Calculated properties

According to r²SCAN, Pd4In3 (I4/mmm) has a formation enthalpy of -0.44 eV atom⁻¹.
At the r2SCAN+rVV10 level, anti-Th3P4-type Gd4Sb3 shows a formation enthalpy of -1.25 eV atom⁻¹. In the lab, Gd4Sb3 (I-43d) shows a formation enthalpy of -1.202 eV/atom (powder, 300 K, calorimetry).
At the r²SCAN level, Nd2MnGa6 (Fm-3m) shows a formation enthalpy of -0.62 eV atom⁻¹.
At the GGA-PBEsol level, Hf4W (I4/m) shows a formation enthalpy of 0.06 eV atom⁻¹.
At the GGA-PBEsol level, ScRu2Sb2 (I4/mmm) shows a formation enthalpy of -0.19 eV atom⁻¹.
At the r²SCAN level, La2WO5 (P4/m) shows a formation enthalpy of -3.21 eV atom⁻¹.
At the HSE level, Sr2Te3 (P-1) shows a formation enthalpy of -1.46 eV atom⁻¹.
According to r2SCAN+rVV10, Cu4(SO4)Te (P-1) has a formation enthalpy of -0.72 eV atom⁻¹.
At the SevenNet-0 (machine-learned potential) level, TiNb3Pd12 (P-3m1) shows a formation enthalpy of -0.49 eV atom⁻¹.
At the r2SCAN+U level, BiMg30MnO32 (P4/mmm) shows a formation enthalpy of -2.85 eV atom⁻¹.
At the SOGGA11 level, Hg4Te3S (P-43m) shows a formation enthalpy of -0.24 eV atom⁻¹.
At the r2SCAN+rVV10 level, Cs3LaAc2S6 (C2/m) shows a formation enthalpy of -2.19 eV atom⁻¹.
At the HSE level, CoNi4 (I4/m) (remark: doubtful: it includes the strain energy of another functional's geometry) shows a formation enthalpy of -0.10 eV atom⁻¹.
At the HSE level, HfSnO4 (I4_1/amd) shows a formation enthalpy of -2.47 eV atom⁻¹.
According to r²SCAN, Pr3Ta2N6 (I4/mmm) has a formation enthalpy of -1.56 eV atom⁻¹.
According to vdW-DF2, BaPtZnGa2 (I-4m2) has a formation enthalpy of -0.60 eV atom⁻¹.
According to HSE, Ti2Fe2RhPtAl2 (P-4m2) (remark: doubtful: it includes the strain energy of another functional's geometry) has a formation enthalpy of -0.72 eV atom⁻¹.
At the r²SCAN level, RhPtAgSn (F-43m) shows a formation enthalpy of -0.24 eV atom⁻¹.
At the MS2 level, ZnSe (P6_3mc) (P63mc starting geometry (form 1)) (remark: doubtful: it includes the strain energy of another functional's geometry) shows a formation enthalpy of -0.66 eV atom⁻¹. Experiment gives ZnSe (F-43m) a formation enthalpy of -0.846 eV/atom.
According to r²SCAN, ScRuAl (Pnma) has a formation enthalpy of -0.64 eV atom⁻¹.
At the r2SCAN+rVV10 level, Ba2Si2P (Fmmm) shows a formation enthalpy of -0.72 eV atom⁻¹.
At the GGA-PBEsol level, antifluorite Rb2S (Fm-3m) shows a formation enthalpy of -1.03 eV atom⁻¹. Experimentally, it has a formation enthalpy of -83.2 kcal/mol, or -1.2 eV/atom (298 K).
At the r²SCAN level, Fe2CoB2 (Immm) shows a formation enthalpy of -0.17 eV atom⁻¹.
According to r²SCAN, Cs3As5O9 (P31m) has a formation enthalpy of -1.54 eV atom⁻¹.